Measurements on ZnSrO2 (Pnma) find a band gap of 3.95 eV (nanostructure, optical absorption edge). Within r2SCAN meta-GGA, ZnSrO2 (No. 62) is found to have a calculated electronic band gap of 2.78 eV.
HgBa2S5 (No. 62) was studied in r2SCANh, where its calculated electronic band gap equals 2.60 eV.